In$_{2}$Pd$_{2}$CaBa [P$\bar{3}$m1] was studied in DFT (r2SCAN), where its σ$_{abs}$/V for a small spherical nanoparticle in water at λ = 400–700 nm equals 32 μm²/μm³ and its σ$_{abs}$/V for a small spherical nanoparticle in water at λ = 700–1350 nm equals 5.4 μm²/μm³.

Within r2SCAN+rVV10, alpha-PbO2-type SnO2 [Pbcn] is found to have a magnetic moment per atom of 0.0 μ_B/atom.

Ga$_{3}$CuCa$_{2}$Ge$_{4}$ [P$\bar{4}$m2] was studied in DFT (r2SCAN), where its Ca-3d N(E$_{F}$) per eV per Ca atom equals 0.13, its Cu-3d N(E$_{F}$) per eV per Cu atom equals 0.072, its Ga-4s N(E$_{F}$) per eV per Ga atom equals 0.062, its Ga-4p N(E$_{F}$) per eV per Ga atom equals 0.12, its Ge-4s N(E$_{F}$) per eV per Ge atom equals 0.049 and its Ge-4p N(E$_{F}$) per eV per Ge atom equals 0.23.

L10 PtNi (+2.4% biaxial strain parallel to (100)) was studied in EAM (force field), where its atomic volume equals 13 Å3/atom.

Within r2SCAN+rVV10, magnesium tungsten oxide [C2/c] is found to have a centroid of the Mg-projected phonon DOS of 304 cm^-1, a centroid of the W-projected phonon DOS of 199 cm^-1 and a centroid of the O-projected phonon DOS of 488 cm^-1.

orthorhombic bismuth tantalate was studied in DFT (r2SCAN), where its magnetic moment per atom equals 0.0 μ_B/atom.

Na2SrOsO6 [Fm-3m] was studied in DFT (r2SCAN), where its lowest zone-center optical phonon frequency (negative if imaginary) equals -149.0 cm^-1 and its n$_{e}$ − n$_{o}$ equals 0.000.

Within DFT (PBEsol), the (11$\bar{2}$0) surface of PtCo$_{3}$Rh [R3m] (film thickness 7.8 Å) is found to have an E$_{vac}$ − E$_{F}$ of 4.8 eV.

SmRbTe$_{2}$ [R$\bar{3}$m] was studied in r2SCAN and r2SCAN+rVV10, where its largest ω$_{LO}$ among the polar modes equals 162 cm^-1.

Within r2SCAN + spin-orbit coupling, AgAsO$_{4}$ [C2/c] is found to have a SOC-induced valence-band spin splitting of 0.00 meV, a valence-band spin-splitting coefficient α of 0.00 eV Å, a conduction-band spin splitting of 0.00 meV and a linear spin-splitting coefficient of the conduction band of 0.00 eV Å.

calcium metagermanate perovskite [Pnma] (-1.5% biaxial strain parallel to (100)) was studied in PET-MAD-S 1.6 (machine-learned potential), where its atomic volume equals 10 Å3/atom. When unstrained CaGeO3 (Pnma) is measured, the volume is 10.32 Å³/atom (diffraction).

Within DFT (r2SCAN), LiClO$_{4}$·H$_{2}$O [C2/c] (remark: without LO-TO splitting) is found to have a highest-frequency Γ mode without LO–TO splitting of 3693 cm^-1.

Within DFT (r2SCAN), Zn$_{6}$Au$_{5}$Ag [Cmmm] is found to have an Ag-4d N(E$_{F}$) per eV per Ag atom of 0.032, an Au-5d N(E$_{F}$) per eV per Au atom of 0.052 and a Zn-3d N(E$_{F}$) per eV per Zn atom of 0.005.

PtCoVNb [Pmmm] was studied in DFT (r2SCAN), where its Curie–Weiss temperature equals -326 K.

PdCuAg14 [Amm2] was studied in DFT (r2SCAN), where its average QTAIM charge of Pd equals -0.27 e, its average QTAIM charge of Cu equals 0.15 e and its average QTAIM charge of Ag equals 0.01 e.

Within DFT (PBEsol), Sr2Se3S3 [P1] is found to have a polycrystalline longitudinal sound velocity of 3.535 km s⁻¹, a polycrystalline shear wave velocity of 1.748 km s⁻¹ and a Debye temperature from elastic constants of 198.6 K.

Within DFT (r2SCAN), Ca4Rh9Ga5 [R-3m] is found to have a CIELAB lightness L* of 84, an a* of -4, a CIE b* of 5 and a CIELAB chroma C* of 7.

Within DFT (r2SCAN), Sn$_{3}$Pd$_{12}$Sb [P4/mmm] is found to have a shear modulus of elasticity of 59.7 GPa, a tensile modulus of 160 GPa, a Poisson coefficient of 0.34, a theoretical density of 11.3 g/cc, a bulk modulus of elasticity of 166 GPa and a universal anisotropic index of 0.16.

A Cd-on-Te antisite defect in Cd$_{2}$MgTe$_{3}$ [Cc] (4a site at (0.38, 0.42, 0.13)) was studied in DD-RSH-CAM (remark: further charges may be stable), where its (2+/0) level relative to the valence band maximum equals 1.45 eV, its (2+/0) level's depth below the conduction band minimum equals 1.18 eV, its (0/2-) level relative to the valence band maximum equals 2.51 eV and its (0/2-) level's depth below the conduction band minimum equals 0.12 eV.

Ru$_{5}$MoHf$_{2}$B$_{2}$ [P4/mbm] was studied in DFT (r2SCAN), where its average interband ε₂ between 800 and 2500 nm equals 19.

Nb (110) bonded to YF$_{3}$ (111) was studied in r2SCAN+rVV10 with HSE06 band edges, where its electron injection barrier equals 3.41 eV.

Within DFT (r2SCAN), GaZn$_{2}$CoLa [P4/mmm] is found to have a density of states at the Fermi level of 0.32 per eV per atom.

a film of tetragonal Ga$_{2}$AsP (100) [zincblende (110)] on cubic CaS (100) was studied in r2SCAN+rVV10, where its work of separation equals 0.360 J/m2, its shortest distance across the interface equals 2.49 Å and its interfacial dipole shift equals 1.16 eV.

Within DFT (r2SCAN), GaZnPt$_{2}$Y [I$\bar{4}$m2] is found to have a stiffness matrix element C$_{11}$ of 144 GPa, a stiffness matrix element C$_{12}$ of 112 GPa, a stiffness matrix element C$_{13}$ of 127 GPa, a stiffness matrix element C$_{33}$ of 198 GPa, a stiffness matrix element C$_{44}$ of 37.3 GPa and a stiffness matrix element C$_{66}$ of 39.2 GPa.

Within hybrid DFT (HSE06), InZn$_{2}$AgSe$_{4}$ [Pmn2$_{1}$] is found to have a theoretical smallest direct gap of 1.60 eV.

Within DFT (r2SCAN), Rh$_{4}$Ni$_{5}$Fe$_{2}$ [C2/m] is found to have a NN Fe–Ni separation of 2.47 Å and a NN Ni–Rh separation of 2.54 Å.

Ni$_{7}$VSb$_{2}$As$_{2}$ [I4/mmm] was studied in DFT (r2SCAN), where its Curie–Weiss temperature equals 129 K.

Within DFT (r2SCAN), ZnPbS$_{2}$ [Pmn2$_{1}$] is found to have a directionally averaged hole effective mass (harmonic mean) of 0.897 m_e.

UY$_{2}$Tl$_{2}$Te$_{6}$ [C2/m] was studied in r2SCAN+rVV10, where its magnetic moment per atom equals 0.0 μ_B/atom.

Within r2SCAN+rVV10, HfPu$_{2}$Rb$_{3}$S$_{6}$ [C2/m] is found to have a J$_{s}$ of 0.40 T and a spin polarization at the Fermi level of 100 %.

lead cobalt tungstate [C2/m] was studied in HSE06, on the structure from r2SCAN+U, of the electrons alone, at long wavelengths, where its refraction index equals 2.449 and its linear birefringence equals 0.066.

Within DFT (r2SCAN), NbTaAsP [Pmm2] (-1% biaxial strain parallel to (001)) is found to have a lowest zone-center optical phonon frequency (negative if imaginary) of 71.25 cm^-1.